{"compound": "cubic ScCoRuSi", "space_group": "F-43m, #216", "method": "r2SCAN", "plasma frequency [eV]": 1.03, "root-mean-square Fermi velocity [×10⁵ m/s]": 2.95, "λ × ρ0 [×10⁻¹⁶ Ω m²]": 164}
{"compound": "monoclinic Sc3AsTe2", "space_group": "C2/m, #12", "method": "r2SCAN", "plasma frequency [eV]": 3.08, "root-mean-square Fermi velocity [×10⁵ m/s]": 3.88, "λ × ρ0 [×10⁻¹⁶ Ω m²]": 21.0, "smallest principal plasma frequency [eV]": 2.46, "maximum plasma frequency [eV]": 3.42, "product of resistivity and electron mean free path along the most favourable axis [×10⁻¹⁶ Ω m²]": 17.1}
{"compound": "orthorhombic Rh", "space_group": "Cmcm, #63", "method": "r2SCAN", "plasma frequency [eV]": 5.26, "root-mean-square Fermi velocity [×10⁵ m/s]": 3.24, "λ × ρ0 [×10⁻¹⁶ Ω m²]": 6.42, "smallest principal plasma frequency [eV]": 4.14, "maximum plasma frequency [eV]": 6.64, "product of resistivity and electron mean free path along the most favourable axis [×10⁻¹⁶ Ω m²]": 4.66, "experiment": "Rh (Fm-3m): plasma energy 4.16 eV (from infrared Drude fit, optical), product of resistivity and mean free path 4.5 10⁻¹⁶ Ω m² (film, by Fuchs' model, Fuchs-Sondheimer fit of resistivity against thickness)"}
{"compound": "tetragonal Zr4RhPt", "space_group": "I422, #97", "method": "r2SCAN", "plasma frequency [eV]": 3.02, "root-mean-square Fermi velocity [×10⁵ m/s]": 2.40, "λ × ρ0 [×10⁻¹⁶ Ω m²]": 14.2, "smallest principal plasma frequency [eV]": 2.99, "maximum plasma frequency [eV]": 3.04, "product of resistivity and electron mean free path along the most favourable axis [×10⁻¹⁶ Ω m²]": 13.4}
{"compound": "Ti6BP2", "space_group": "P-62m", "method": "r2SCAN", "plasma frequency [eV]": 2.26, "root-mean-square Fermi velocity [×10⁵ m/s]": 3.17, "λ × ρ0 [×10⁻¹⁶ Ω m²]": 31.4, "smallest principal plasma frequency [eV]": 1.38, "maximum plasma frequency [eV]": 3.40, "product of resistivity and electron mean free path along the most favourable axis [×10⁻¹⁶ Ω m²]": 14.4}
{"compound": "orthorhombic NbRuAu", "space_group": "Cmcm, #63", "method": "r2SCAN", "plasma frequency [eV]": 3.60, "root-mean-square Fermi velocity [×10⁵ m/s]": 4.38, "λ × ρ0 [×10⁻¹⁶ Ω m²]": 17.5, "smallest principal plasma frequency [eV]": 2.06, "maximum plasma frequency [eV]": 4.43, "product of resistivity and electron mean free path along the most favourable axis [×10⁻¹⁶ Ω m²]": 11.6}
{"compound": "rhombohedral Mg2RhZn3", "space_group": "R-3m, #166", "method": "r2SCAN", "plasma frequency [eV]": 5.09, "root-mean-square Fermi velocity [×10⁵ m/s]": 6.57, "λ × ρ0 [×10⁻¹⁶ Ω m²]": 13.0, "smallest principal plasma frequency [eV]": 5.04, "maximum plasma frequency [eV]": 5.17, "product of resistivity and electron mean free path along the most favourable axis [×10⁻¹⁶ Ω m²]": 12.2}
{"compound": "orthorhombic YbPtGe", "space_group": "Pnma, #62", "method": "r2SCAN", "plasma frequency [eV]": 3.01, "root-mean-square Fermi velocity [×10⁵ m/s]": 2.65, "λ × ρ0 [×10⁻¹⁶ Ω m²]": 15.8, "smallest principal plasma frequency [eV]": 2.42, "maximum plasma frequency [eV]": 3.48, "product of resistivity and electron mean free path along the most favourable axis [×10⁻¹⁶ Ω m²]": 11.7}